First-principles data

Crystal; Symmetry; Theory; Result; observed
InNbO4; Cmmm, No. 65; DFT (r2SCAN); "first-order pressure coefficient of the electronic gap 13.8 meV/GPa; calculated V(dE_g/dV) -2.54 eV; calculated slope of the minimum direct gap vs. ln(V/V0) -2.54 eV; bulk modulus B 184 GPa"; InNbO4 (P2/c): bulk modulus = 179 GPa (powder, synchrotron X-ray diffraction under pressure)
OsC4O4Cl2; C2/c, No. 15; r2SCAN+rVV10; "first-order pressure coefficient of the electronic gap -58.7 meV/GPa; calculated V(dE_g/dV) 0.69 eV; calculated slope of the minimum direct gap vs. ln(V/V0) 0.76 eV; bulk modulus B 11.8 GPa"; -
Cs3BiCl6; C2/c; r2SCAN+rVV10; "first-order pressure coefficient of the electronic gap -115 meV/GPa; calculated V(dE_g/dV) 1.89 eV; calculated slope of the minimum direct gap vs. ln(V/V0) 1.90 eV; bulk modulus B 16.5 GPa"; -
Fe2CrSe4; P-1, No. 2; DFT (r2SCAN); "first-order pressure coefficient of the electronic gap -3.2 meV/GPa; calculated V(dE_g/dV) 0.16 eV; calculated slope of the minimum direct gap vs. ln(V/V0) 0.16 eV; d ln M/d ln V 0.34; bulk modulus B 51.0 GPa"; -
Rb2Hg2PdCl8; C2/m, No. 12; r2SCAN+rVV10; "first-order pressure coefficient of the electronic gap -53.2 meV/GPa; calculated V(dE_g/dV) 0.98 eV; calculated slope of the minimum direct gap vs. ln(V/V0) 0.94 eV; bulk modulus B 18.4 GPa"; -
MnFeTi2O6; P1; r2SCAN+U; "first-order pressure coefficient of the electronic gap -16.8 meV/GPa; calculated V(dE_g/dV) 2.95 eV; calculated slope of the minimum direct gap vs. ln(V/V0) 2.84 eV; d ln M/d ln V 0.10; bulk modulus B 176 GPa"; -
post-perovskite MgGeO3; Cmcm; DFT (r2SCAN); "first-order pressure coefficient of the electronic gap 51.1 meV/GPa; calculated V(dE_g/dV) -9.64 eV; calculated slope of the minimum direct gap vs. ln(V/V0) -9.78 eV; bulk modulus B 189 GPa"; MgGeO3 (ilmenite, R-3): bulk modulus = 195 GPa (diamond-anvil powder XRD)
CaMn(SeO4)2; I-4m2; r2SCAN+U; "first-order pressure coefficient of the electronic gap 10.4 meV/GPa; calculated V(dE_g/dV) -0.81 eV; d ln M/d ln V 0.03; bulk modulus B 77.8 GPa"; -